First-principles data

## CaCdIn6 intermetallic (Fm-3m, No. 225), wavelength: 633, thickness: 10
PBEsol results
lowest plasma energy Ep over electric-field directions: 7.50 eV
reflectivity at 633 nm: 88 %
LSPR quality factor −ε′/ε″ (λ = 633 nm): 2.51
L* value: 95
CIELAB red–green component: -1
CIE b*: 4

## Ga2SeS2 (Imm2, No. 44)
PBE results
magnetic moment per atom: 0.00 Bohr magnetons per atom

## AlB2-type TiB2, P = 5 GPa
PET-OMAD-S (machine-learned potential) results
VRH shear modulus G: 261.4 GPa
Hill Young's modulus EH: 589.1 GPa
elastic tensor component C11: 679.7 GPa
elastic tensor component C12: 83.16 GPa
elastic tensor component C13: 100.3 GPa
elastic tensor component C33: 469.3 GPa
expt.: TiB2 (P6/mmm) at ambient pressure: shear modulus 230 GPa (300 K), Young's modulus 560 GPa (298 K), C11 660 GPa (single crystal, dynamic resonance), C12 48 GPa (single crystal, dynamic resonance), C13 93 GPa (single crystal, dynamic resonance), C33 458.1 GPa (single crystal, 300 K)

## Pb2MnSiO6 (R3, No. 146)
r²SCAN+U results
density: 6.32 g cm⁻³
decomposition energy ΔEd (compound minus competing phases): 47 meV per atom

## nickel manganese oxide (NiMnO3) (Cmcm, No. 63)
r²SCAN+rVV10 results
volume per atom: 9.1 Å³ per atom

## cesium lanthanum ruthenium oxide (CsLaRu2O7) (P4/mmm, No. 123)
PBEsol results
density: 6.12 g cm⁻³
density of states at the Fermi energy: 0.19 per eV per atom

## η-TiNi3 (P63/mmc, No. 194)
PBE results
volume per atom: 11.8 Å³ per atom
expt.: volume 11.67 Å³/atom (diffraction)

## lutetium palladium selenide (Lu2PdSe4) (P21/c, No. 14), spin-restricted
r²SCAN+rVV10 results
volume per atom: 21.8 Å³ per atom